Computed values

chromium vanadate-III
functional: r²SCAN
magnetization M: 0.00 Bohr magnetons per atom

Hf3As4P2S6 (C2/m)
functional: r2SCAN+rVV10
density: 5.15 g/cm³
energy above the convex hull of competing phases: 29 meV atom⁻¹
cohesion energy: 4.91 eV atom⁻¹

SrAl2Te4 (#97)
functional: r2SCAN+rVV10
mean refractive index change per unit pressure: 45.61 10⁻³ per GPa
largest stress-optical coefficient: 25.1 per TPa
maximum acousto-optic figure of merit M2 for longitudinal waves: 81.61 10⁻¹⁵ s³/kg
Brillouin figure (n⁷p²/ρv)_max: 1937 10⁻⁹ m² s/kg

NiAl2 (#12), -1.5% biaxial strain in the (001) plane
functional: GGA-PBEsol
computed band gap Eg: 0.00 eV

KZrS2 (#166)
functional: r2SCAN+rVV10, for the best-conducting or the mean polarisation
ħω at interband Im ε = 1 (best-conducting or mean polarization): 2.62 eV
lowest plasmon energy (best-conducting or mean polarization): 1.76 eV

Sr2Pb (#62)
functional: r2SCAN+rVV10
ΔHf: -0.72 eV atom⁻¹

TlSn2IrS6 (P63/mcm)
functional: GGA-PBE
density: 4.82 g/cm³
energy above the convex hull of competing phases: -100 meV atom⁻¹
cohesion energy: 3.91 eV atom⁻¹

omeiite (OsAs2) (#58)
functional: GGA-PBEsol
remark: without LO-TO splitting
highest Γ-point phonon frequency: 324 cm^-1

B2 ZrRu (#221), at 4 GPa
functional: GGA-PBE
electronic density of states near the Fermi level (within about 0.2 eV): 0.310 states/eV per atom
mean carrier speed at the Fermi energy: 6.812 10⁵ m/s
unscreened plasma energy averaged over polarisation directions: 4.851 eV
ρ × λ (directional average): 16.22 10⁻¹⁶ Ω m²

zinc-blende indium phosphide (#216), -0.75% biaxial strain in the (111) plane
functional: PBEsol+D3(BJ)
strain energy Es: 1.337 meV atom⁻¹
average in-plane stress (σxx + σyy)/2 (tensile > 0): -1.115 GPa

Ti2MoCN2 (#139)
functional: PET-MAD-S 1.6 (machine-learned potential)
ΔHf: -1.27 eV atom⁻¹

W4Se7Te (#156)
functional: GFN1-xTB (tight binding)
lowest Γ-point phonon frequency excluding acoustic modes (imaginary reported as negative): 16.35 cm^-1

CaMn2As2 (P-3m1)
functional: r²SCAN
bulk elastic modulus: 58 GPa

Nb2CP (#194)
functional: r²SCAN
phonon-limited resistivity along the most conductive direction at 300 K: 16.44 uOhm cm
resistivity anisotropy ρ_max/ρ_min: 1.17
r2SCAN electron-phonon resistivity at 77 K in the Ziman approximation: 1.67 uOhm cm
phonon-limited temperature coefficient of resistivity α (r2SCAN, 300 K): 0.42 % per K
Drude relaxation time at 300 K (r2SCAN): 10.2 fs
ħω_p (r²SCAN): 5.13 eV

hcp rhenium (#194)
functional: r²SCAN
electronic density of states near the Fermi level (within about 0.2 eV): 0.741 states/eV per atom

Ti2CSn MAX phase (#194), +2% uniaxial strain along [0001]
functional: GGA-PBEsol
resistivity ρ at 300 K: 14.6 uOhm cm

Tm6Cu16Al7 (#225)
functional: r²SCAN
V/N: 15.4 A^3/atom

Nowotny–Juza lithium zinc arsenide
functional: HSE
computed band gap Eg: 1.66 eV
measured: band gap = 1.5 eV (direct)

PdCuSn2 (#164)
functional: GGA-PBEsol
lowest Γ-point phonon frequency excluding acoustic modes (imaginary reported as negative): 120.0 cm^-1
phonon-limited basal-plane resistivity at 300 K: 7.425 uOhm cm
phonon-limited resistivity along the c axis at 300 K: 12.11 uOhm cm
electron-phonon interaction constant lambda: 0.365
mean free path of electrons at 300 K: 12.48 nm

K6Ni5Mn6O23 (#2)
functional: r2SCAN+U
remark: the magnetic order is undecided
site magnetic moment (max.): 2.63 μ_B

PTO (PbTiO3) (#99)
functional: GGA-PBEsol
remark: doubtful
me*: 0.76 m0

BN (Fmm2)
functional: DFT-LDA
V/N: 8.7 A^3/atom
measured: BN (F-43m): volume = 5.91 Å³/atom (diffraction)

Li4ZrNbN4 (#10)
functional: r²SCAN
density: 4.59 g/cm³
cohesion energy: 4.88 eV atom⁻¹
electronic density of states at the Fermi level N(EF): 0.21 per eV per atom

tin dioxide (SnO2) (#164), sheet, 2 layers
functional: SevenNet-l3i5+D3(BJ) (machine-learned potential)
energy of cleavage: 0.34 J/m^2

fcc platinum, -1.2% biaxial strain in the (001) plane
functional: r²SCAN
V/N: 15.2 A^3/atom
measured: unstrained Pt (Fm-3m): volume = 15.09 Å³/atom (diffraction)

KWF4 (#71)
functional: r²SCAN
site magnetic moment (max.): 0.68 μ_B
saturation magnetic polarisation Js: 0.00 T
energy of the lowest non-ferromagnetic order relative to the ferromagnetic state: -73.3 meV per magnetic atom

InBN (#29)
functional: r2SCAN+rVV10
V/N: 17.1 A^3/atom

Ca2Ni3S2 (#166)
functional: r²SCAN
ΔHf: -0.92 eV atom⁻¹

Ga3AsTe2Br2 (#156)
functional: HSE
computed smallest direct band-gap energy Eg,dir: 1.65 eV

LuOs2 (P63/mmc), no spin
functional: r²SCAN
density: 17.79 g/cm³
cohesion energy: 7.26 eV atom⁻¹
electronic density of states at the Fermi level N(EF): 0.988 per eV per atom

La2MgSi2I2 (#71)
functional: r2SCAN+rVV10
density: 5.02 g/cm³
energy above the convex hull of competing phases: 107 meV atom⁻¹
cohesion energy: 4.26 eV atom⁻¹
electronic density of states at the Fermi level N(EF): 0.33 per eV per atom

RbCoF4 (#127)
functional: HSE
site magnetic moment (max.): 3.15 μ_B
saturation magnetic polarisation Js: 0.00 T
energy of the lowest non-ferromagnetic order relative to the ferromagnetic state: -79 meV per magnetic atom